{"formula": "theta-Al2O3", "xc": "HSE", "computed E_g [eV]": 6.60, "measured": "band gap 7.4 eV (θ)"}
{"formula": "GeIn4STe6", "sg": "#164", "case": "-1% isotropic strain within the (0001) plane", "xc": "HSE", "computed E_g [eV]": 0.00}
{"formula": "Sc6Co3AsP2", "sg": "C2", "case": "at 2.5 GPa", "xc": "GGA-PBEsol", "computed E_g [eV]": 0.00}
{"formula": "MnGa3O6", "sg": "#2", "xc": "HSE", "computed E_g [eV]": 3.42}
{"formula": "SrZrO2S", "sg": "#99", "xc": "DD-r²SCANH", "computed E_g [eV]": 4.88}
{"formula": "Cs2AgBiBr6", "sg": "#225", "xc": "HSE", "computed E_g [eV]": 2.21, "measured": "band gap 2.02 eV"}
{"formula": "LiAuC2", "sg": "#187", "xc": "HSE", "computed E_g [eV]": 2.30}
{"formula": "Ta9O21(AsO4)", "sg": "#82", "xc": "HSE", "computed E_g [eV]": 4.37}
{"formula": "MoCl3", "sg": "R-3c", "xc": "evGW0@r²SCAN", "remark": "not the ground state; doubtful: differences from other cells or methods may come from unequal k-meshes, smearings or other settings", "computed E_g [eV]": 2.76}
{"formula": "Cu2SiTe3", "sg": "Cmc21", "xc": "HSE", "computed E_g [eV]": 1.05}
{"formula": "Ag2NpSe3", "sg": "#157", "xc": "r²SCAN+rVV10", "computed E_g [eV]": 0.83}
{"formula": "y-Y2Si2O7", "xc": "HSE", "computed E_g [eV]": 7.07}
{"formula": "CaGa2GeO6", "sg": "#15", "xc": "HSE", "computed E_g [eV]": 4.56}
{"formula": "SrMg2As2", "sg": "#164", "xc": "HSE", "computed E_g [eV]": 1.95}
{"formula": "La2RhAg2", "sg": "#12", "xc": "r²SCAN", "computed E_g [eV]": 0.00}
{"formula": "Ni9O10", "sg": "#12", "xc": "r²SCAN+U", "computed E_g [eV]": 0.00}
{"formula": "Rb2RhCl2F4", "sg": "#139", "xc": "HSE", "computed E_g [eV]": 1.98}
{"formula": "Nb2CrMn", "sg": "#225", "case": "+1% [001] uniaxial strain", "xc": "HISS", "computed E_g [eV]": 0.00}
{"formula": "BaLiBi", "sg": "#194", "xc": "HSE", "computed E_g [eV]": 0.98}
{"formula": "In3Al2P3Sb2", "sg": "R3m", "xc": "HSE12+SOC", "computed E_g [eV]": 0.22}
{"formula": "FeAs", "sg": "#194", "xc": "r²SCAN", "computed E_g [eV]": 0.00, "measured": "FeAs (Pnma): band gap 0 eV (metallic, no gap)"}
{"formula": "Y4PdCu2Zn(11-20) surface", "sg": "#166", "case": "12.2 Å thick", "xc": "r²SCAN+rVV10", "computed E_g [eV]": 0.00}
{"formula": "RbZnInCl6", "sg": "#149", "xc": "GW (G0W0@r²SCAN)", "computed E_g [eV]": 6.52}
{"formula": "Tl4O3", "sg": "#11", "xc": "HSE06 with spin-orbit coupling", "computed E_g [eV]": 1.48}